With r2SCAN, we obtain for DyMn$_2$ (Fd-3m) a bulk modulus B of 56 GPa. Experiment gives DyMn2 (Fd-3m) a bulk modulus of 63 GPa (powder, energy-dispersive XRD in diamond anvil cell).
With r2SCAN, we obtain for CaNi$_3$Al$_2$ (P6/mmm) a bulk modulus B of 116 GPa.
Calculations on V$_2$GeC (P6$_3$/mmc) with RPBE yield a bulk modulus B of 172 GPa. Experiment gives V2GeC (P63/mmc) a bulk modulus of 165 GPa (MAX phase).
With r2SCAN+rVV10, we obtain for BaAs2P (C2/m) a bulk modulus B of 44 GPa.